r²SCAN gives CaYB12 [P4/mmm] a unscreened plasma energy of free electrons of 3.95 eV, a least unscreened plasma energy over polarisations of 3.29 eV, a lowest plasmon of 1.53 eV, a width of clear window above plasmon of 0.91 eV, a sunlight absorbed by an opaque piece of 59 % and a daylight through a 10 nm film of 81 %. r2SCAN+rVV10 predicts that BaPt2SnBi [P21/m] has a reflectance (450 nm) of 40 %, a reflectance (550 nm) of 54 %, a reflectance (633 nm) of 57 % and a reflectance (650 nm) of 57 %. r²SCAN predicts that SrBaSSe [R3m] has a volume of 32.0 Å³ per atom. r²SCAN predicts that Al on Zn's site next to interstitial H in InGaZnO4 [P2/m] (an ordered alloy) (remark: at or just beyond a band edge in HSE06) has a transition level above valence band (+2/0) of 2.10 eV. r2SCAN+rVV10 predicts that a-Sn–Ge–Te–Se (11 at.% Sn, 24 at.% Ge, 27 at.% Te and 38 at.% Se) (remark: a learned potential made the glass; this method failed its lab check; its conductivities tend to be low) has a Allen-Feldman thermal conductivity (600 K) of 0.144 W/(m K). r²SCAN predicts that Ni3GeSe5 [P2/m] has a mean Bader basin volume (Ni) of 11.6 Å³, a mean Bader basin volume (Ge) of 17.9 Å³ and a mean Bader basin volume (Se) of 21.5 Å³. r²SCAN predicts that K2Ga2Sb2O7 [P-3m1] has a gap slope with pressure of -63.3 meV/GPa, a calculated gap slope with log volume of 2.61 eV, a calculated least direct gap slope with log volume of 1.60 eV and a hydrostatic bulk modulus of 41.2 GPa. HSE06+SOC predicts that electrons in Lu4Hf3O12 [P-1] has a Seebeck coefficient at 600 K (doping 1e+18 per cm³) of -628 μV/K, a Seebeck coefficient at 600 K (doping 1e+19 per cm³) of -431 μV/K, a Seebeck coefficient at 600 K (doping 1e+20 per cm³) of -248 μV/K and a Seebeck coefficient at 600 K (doping 1e+21 per cm³) of -97 μV/K. r2SCAN+rVV10 predicts that 1T-Gd2CCl2 (absolute temperature 300 K) has a lattice thermal conductivity of 6.0 W/(m K), an isotopically pure lattice thermal conductivity of 6.1 W/(m K), a lattice thermal conductivity in 100 nm grains of 3.9 W/(m K), a lattice thermal diffusivity of 3.6 mm²/s, an isochoric heat capacity of 1.68 MJ/(m³ K) and a heat capacity weighted anharmonic linewidth percent of frequency of 1.9. As measured, LiZnN (F-43m) has a band gap of 1.91 eV (at an unstated temperature). r²SCAN predicts that half-Heusler LiZnN has a calculated band gap of 1.02 eV. r²SCAN predicts that Zr2Zn3Ga [Fmmm] has a bulk modulus of 118 GPa. r2SCAN+U predicts that Rb3Li2VF9 [C2/m] has a calculated band gap of 1.46 eV.